Simulation summary

- Pd2PtSb4 [C2/m]: r2SCAN bulk modulus 99 GPa
- BiTl2SbTe4 [P2/m]: r²SCAN+rVV10 electron mass (along b) 0.12 m_e, electron mass (at 8° from a) 0.14 m_e, electron mass (at 8° from the normal to the ab plane) 0.19 m_e
- Zn3IrCa [P4/nmm]: r2SCAN shear modulus 21.0 GPa, Young's modulus 57.6 GPa, Poisson ratio 0.37, density 7.40 g/cm³, hydrostatic bulk modulus 67.7 GPa, universal anisotropy index 2.9
- Co3Ba2N2 [Cmce]: r2SCAN mean Bader charge (Ba) 1.23 e, mean Bader charge (Co) 0.19 e, mean Bader charge (N) -1.51 e
- Ba2GeSb2 [P21/c]: r²SCAN+rVV10 shifted to the HSE06 gap refractive index at long wavelengths 3.47, electronic permittivity 12.1, refractive index at 589 nm 3.61, birefringence at long wavelengths 0.435, birefringence at 589 nm 0.419, onset of direct absorption at 1 per μm 1.10 eV
- NiTa2O4Se2 [Pmm2]: r²SCAN+rVV10 volume 15.0 Å³ per atom
- Ba2SbBr [Fd-3m], (100) surface: r²SCAN+rVV10 surface ionization energy 3.43 eV
- PdBaSi3 [I4mm]: r2SCAN lattice constant a 4.418 Å, lattice constant c 10.22 Å [experimental value: a = 4.396 Å (X-ray powder diffraction)]
- bilayer with WTeS on top of WSeTe: r²SCAN+rVV10 with HSE06 band edges electron barrier from the lower sheet into the upper -1.12 eV
- PbSeBr6 [R-3]: r²SCAN+rVV10 shifted to the HSE06 gap computed onset above band gap 0.22 eV, onset of direct absorption at 10 per μm 2.36 eV, direct absorption at 589 nm 3.7 per μm, efficiency of an ideal solar cell 0.5 μm thick by direct absorption 20.5 %
- ZnCu3Sc4 [Pmmm]: r2SCAN colour CIELAB (L*) 68, colour CIELAB (a*) 5, colour CIELAB (b*) 4, colour CIELAB (C*) 6
- ordered Mg0.5Zn0.5S0.5Se0.5 [P-4m2], +1% (001) biaxial strain: PBEsol lowest optical phonon at the zone centre (negative if imaginary) 53.12 cm⁻¹, mean electronic relative permittivity 5.522, long-wavelength refractive index (mean over directions) 2.350, birefringence (extraordinary less ordinary index) -0.048
- scheelite-type yttrium orthovanadate, T = 300 K: r2SCAN lattice thermal conductivity 7.5 W/(m K), isotopically pure lattice thermal conductivity 7.5 W/(m K), lattice thermal conductivity in 100 nm grains 5.6 W/(m K), lattice thermal diffusivity 2.9 mm²/s, isochoric heat capacity 2.60 MJ/(m³ K), heat capacity weighted anharmonic linewidth percent of frequency 1.6 [experimental value: YVO4 (I41/amd): thermal conductivity 7 W/(m K) (single crystal, along a, undoped, approximate literature average)]
- MoLaF6 [C2/m]: r²SCAN+U effective density of valence states at 300 K 3.2e+20 per cm³, distance to the next valence band of its spin 0.02 eV, distance to the valence top of the other spin 2.87 eV
- PtSSe [C2/m], +2.4% biaxial strain in the (100) plane, other dimensions held: optPBE-vdW computed smallest direct gap 0.859 eV
- Rb2SiBr6 [Fm-3m]: HSE06 computed least direct gap 2.51 eV, computed band gap with spin-orbit coupling 2.42 eV
- cubic potassium hexabromoplatinate(IV) [Fm-3m], positive charge carriers (holes): r²SCAN+SOC (remark: The undoped crystal's own electrons and holes change the coefficient by 10 μV/K or more up to 10¹⁸ per cm³ at 900 K, and the second set's often at heavier doping and lower temperature too. Those values hang on the gap, and on giving electrons and holes the same relaxation time. r2SCAN usually makes a gap too narrow. HSE06 gives these bands a gap of 1.94 eV) Seebeck coefficient at 300 K (doping 1e+18 per cm³) 638 μV/K, Seebeck coefficient at 300 K (doping 1e+19 per cm³) 441 μV/K, Seebeck coefficient at 300 K (doping 1e+20 per cm³) 256 μV/K, Seebeck coefficient at 300 K (doping 1e+21 per cm³) 114 μV/K
- PuPaCl5 [P21/m]: r²SCAN+rVV10 sizes of spin moments (with spin-orbit coupling, Pa) 1.43 μB, sizes of spin moments (with spin-orbit coupling, Pu) 4.97 μB, net spin moment (with spin-orbit coupling) 7.79 μB per formula unit
- a-Si0.6Al0.32Zr0.08O0.718N0.748: r2SCAN (remark: a learned potential made the glass) static dielectric constant 8.739
- ZnLa3N [P4/mbm]: r²SCAN+rVV10 electrons per atom (filled shells, N 2p) 3.9, band centre from the Fermi level (filled shells, N 2p) -3.00 eV
- In2Sc6N [Fm-3m]: r2SCAN (remark: metallic, and in good metals electrons carry most of the heat) bulk over shear modulus 1.91, longitudinal sound speed 5.43 km/s, transverse sound speed 3.02 km/s, mean sound speed 3.36 km/s, Debye temperature 367 K, minimum lattice thermal conductivity 0.86 W/(m K)
- zinc-blende strontium oxide [F-43m]: vdW-DF-cx energy relative to the rocksalt structure 254.8 meV/atom
- tetragonal MoO2(101)/hcp Er(10-10) interface: r²SCAN+rVV10 work of separation 4.99 J/m², shortest distance across 2.13 Å
- Al5V2Zr [I4/mmm]: r2SCAN elastic constant (C11) 160 GPa, elastic constant (C12) 90.2 GPa, elastic constant (C13) 61.2 GPa, elastic constant (C33) 179 GPa, elastic constant (C44) 112 GPa, elastic constant (C66) 116 GPa